compound & space group & case & method & remark & volume [A^3/atom] & lab value \\
\hline
MgZr4N6 & P-1 & - & DFT-r2SCAN & - & 13 & - \\
F$_{7}$GaRbSc & #74 & - & SevenNet-l3i5+D3(BJ) (machine-learned potential) & - & 14 & - \\
CdSb$_{2}$Zn$_{2}$ & #164 & - & DFT-PBEsol & - & 23 & - \\
In$_{4}$N$_{2}$PSb & #156 & (0001) in-plane biaxial strain of -1% & DFT-HSE06 & - & 22 & - \\
Ba$_{2}$CsI$_{5}$ & #71 & - & r2SCAN+rVV10 & - & 48 & - \\
AgAuCs$_{2}$Se$_{2}$ & #187 & - & WC & - & 31 & - \\
Ir5CoAl4 & P4/mmm & +0.5% biaxial strain in the (001) plane & MACE-MPA-0 (machine-learned potential) & - & 14 & - \\
SbS & P-3m1 & - & DFT (LDA) & doubtful: it relaxed to a cell whose proportions differ from the given one's by over 8% & 24 & - \\
CrFKO$_{4}$P & #33 & - & r2SCAN+U & - & 13 & volume 13.37 Å³/atom (diffraction) \\
CCuNb$_{3}$ & #63 & - & DFT-r2SCAN & - & 14 & - \\
GaLiS$_{4}$Zn$_{2}$ & #121 & - & MACE-MPA-0 (machine-learned potential) & - & 20 & - \\
211 MAX phase AlCV$_{2}$ & - & (11-20) in-plane biaxial strain of -1% & DFT-HSE06 & - & 11 & - \\